When Zr3Ti7Si6 (P-62m, No. 189) is calculated with r2SCAN meta-GGA, the V/N is 16.5 Å³/atom.
When CsNa2RhCl6 (R-3, No. 148) (under 4 GPa) is calculated with r2SCAN meta-GGA, the minimum optical phonon frequency ω_min at the Γ point (imaginary modes negative) is 55.09 cm-1, the ⟨ε_∞⟩ is 3.063, the directionally averaged long-wavelength refractive index is 1.750 and the birefringence Δn (n_e − n_o) is -0.062.
We ran r2SCAN+rVV10 on Li2PbRuCl8 (P-1, No. 2) and found that its hole effective mass along the c axis is 1.5 m₀ and its hole effective mass at 6° from the normal to the ac plane is 40 m₀.
We ran HSE06 hybrid DFT on Cs4GeTe4 (P-43n, No. 218) and found that its calculated minimum vertical gap between the valence and conduction bands is 2.38 eV.
When Zn7Al (P-6m2, No. 187) is calculated with r2SCAN meta-GGA, the hyperbolic spectral bandwidth Δ(ħω) is 0.00 eV and the mean interband ε″ (800–2500 nm) is 27.
When YbRhO3 (Cmcm, No. 63) is calculated with r2SCAN meta-GGA, the unscreened plasma frequency is 0.43 eV, the Fermi velocity v_F (rms) is 0.45 ×10⁵ m/s, the resistivity–mean free path product (ρλ) is 150 ×10⁻¹⁶ Ω m², the minimum plasma frequency is 0.15 eV, the maximum plasma frequency is 0.59 eV and the ρ_0λ along the best axis is 93.0 ×10⁻¹⁶ Ω m².
When Mg2MnMoO6 (P1) is calculated with r2SCAN+U, the net spin moment is 0.50 Bohr magnetons per atom.
When a SrF2 (110)/Li3NbO4 (110) junction is calculated with r2SCAN+rVV10 with HSE06 band edges, the valence band offset ΔE_v (positive if lower in Li3NbO4) is -2.97 eV and the conduction band offset ΔE_c (positive if lower in Li3NbO4) is 0.622 eV.
When I4/mmm NbPd3(001) on C2/c Bi2Se3O10(100) is calculated with r2SCAN+rVV10 (remark: this method failed a lab check: work of separation), the work of interfacial separation is 3.91 J m-2.
When P on S's site in sulvanite Cu3VS4 (P-43m) (in the growth that favours it most) is calculated with r2SCAN with HSE06 band edges, the formation energy (charge 0, Fermi level at VBM) is 1.07 eV and the formation energy (charge -1, Fermi level at VBM) is 2.01 eV.
When SrPdO(PO4) (C2/c, No. 15) is calculated with r2SCAN meta-GGA, the nearest-neighbour P–O distance is 1.52 Å, the nearest-neighbour Pd–O distance is 1.88 Å and the nearest-neighbour Sr–O distance is 2.50 Å.
We ran r2SCAN meta-GGA on Hf5Os4Co (P4/mmm, No. 123) and found that its N(E) within ~0.2 eV of E_F is 0.317 states/eV per atom.
We ran GGA-PBEsol on the V_Mo[0] defect (next to 9 Mo and 5 Ta) in TaMo (P4mm, No. 99) (24-atom simulation cell) and found that its N(E) within ~0.4 eV of E_F is 0.859 states/eV per atom.
When SrCa(O2)2 (P4/mmm, No. 123) is calculated with r2SCAN meta-GGA, the formation energy from the elements is -2.05 eV per atom.
When In3AlSb4 (P-43m, No. 215) is calculated with r2SCAN+rVV10, the mass density is 5.37 g/cm³, the energy above the convex hull of competing phases is 6 meV atom⁻¹ and the E_coh is 3.06 eV per atom.
We ran r2SCAN meta-GGA on Pu3PO3 (R-3, No. 148) and found that its saturation magnetic polarisation J_s is 1.31 T and its degree of spin polarisation at the Fermi energy is 100 %.
When CsTl2GaF6 (R-3m, No. 166) is calculated with r2SCAN meta-GGA, the formation energy from the elements is -2.59 eV per atom.
When a (11-20) film of RbRuF6 (about 8 Å thick) is calculated with HISS, the calculated band gap is 4.96 eV.
We ran GGA-PBEsol on VMo (Pm-3m) and found that its N(E) within ~0.4 eV of E_F is 0.803 states/eV per atom.
When holes in Dy2NiAs2 (P63/mmc) is calculated with HSE06 hybrid DFT, the Seebeck coefficient at 900 K and a carrier concentration of 1e+18 cm⁻³ is -25 μV K⁻¹, the Seebeck coefficient at 900 K and a carrier concentration of 1e+19 cm⁻³ is -25 μV K⁻¹, the Seebeck coefficient at 900 K and a carrier concentration of 1e+20 cm⁻³ is -23 μV K⁻¹ and the Seebeck coefficient at 900 K and a carrier concentration of 1e+21 cm⁻³ is 1 μV K⁻¹.
We ran r2SCAN+rVV10 on Bi2SeS2 (R-3m) and found that its first moment of the normalized bismuth partial phonon density of states is 74 cm-1, its first moment of the normalized selenium partial phonon density of states is 116 cm-1 and its first moment of the normalized sulfur partial phonon density of states is 196 cm-1.
When La8PtSe4S3 (R-3m, No. 166) is calculated with r2SCAN+rVV10, the ρλ product along the least favorable axis is 35.5 ×10⁻¹⁶ Ω m².
We ran r2SCAN meta-GGA on a-(ZnO)0.73(WO3)0.212(In2O3)0.058 (remark: a learned potential made the glass) and found that its total dielectric constant (electronic + ionic) is 14.2.
We ran r2SCAN+U on Ni2CoNpO8 (Cmmm, No. 65) and found that its m(Ni) is 1.51 μ_B, its m(Co) is 0.49 μ_B and its m(Np) is 0.21 μ_B.
When ZrPtGe (Pnma) is measured, the resistivity is 431 μΩ cm (polycrystal, 300 K, four-probe). We ran GGA-PBEsol on ZrPtGe (P63mc, No. 186) and found that its minimum optical phonon frequency ω_min at the Γ point (imaginary modes negative) is 83.64 cm-1, its ab-plane electron-phonon resistivity at 300 K is 50.51 micro-ohm cm, its phonon-limited resistivity along the c axis at 300 K is 105.3 micro-ohm cm, its electron-phonon coupling constant λ is 0.348 and its conduction-electron mean free path at 300 K is 14.55 nm.
We ran r2SCAN+rVV10 on a-Si0.63La0.37O1.105N0.473 (remark: a learned potential made the glass; this method failed its lab check; its conductivities tend to be low) and found that its 600 K thermal conductivity by the Allen-Feldman (AF) method is 0.804 W/m-K.
We ran GFN1-xTB (tight binding) on Pt8Cu (I4/mmm, No. 139) and found that its minimum optical phonon frequency ω_min at the Γ point (imaginary modes negative) is 68.34 cm-1.
We ran r2SCAN+rVV10 on CuAs4S3Cl (Pbcm, No. 57) and found that its EFG V_zz (Cu) is -0.91 ×10²¹ V/m², its Cu quadrupolar asymmetry parameter η_Q is 0.55, its abs(C_Q) for Cu is 4.82 MHz, its highest ν_NQR(Cu) is 2.53 MHz, its EFG V_zz (Cl) is -7.79 ×10²¹ V/m² and its Cl quadrupolar asymmetry parameter η_Q is 0.27.
We ran r2SCAN+D4 on CsRbTlInO4 (P2/m) and found that its ⟨ε_∞⟩ is 4.415 and its directionally averaged long-wavelength refractive index is 2.101.
When the Tl (10-10)/MoSe2 monolayer contact is calculated with r2SCAN+rVV10, the ideal work of separation (unrelaxed) is 0.417 J m-2, the interface distance d is 3.03 Å, the work function Φ of the contact is 3.67 eV and the shift of the vacuum level caused by the 2D overlayer is 0.555 eV.
We ran r2SCAN meta-GGA on Sr4AlNbO8 (P21/c, No. 14) and found that its bulk elastic modulus is 98 GPa.
We ran r2SCAN+rVV10 on Fm-3m ZrO2(110) on Pnma MoO3(100) and found that its work of interfacial separation is 0.63 J m-2, its minimum atom–atom distance between film and substrate is 2.26 Å and its interface dipole is -0.71 eV.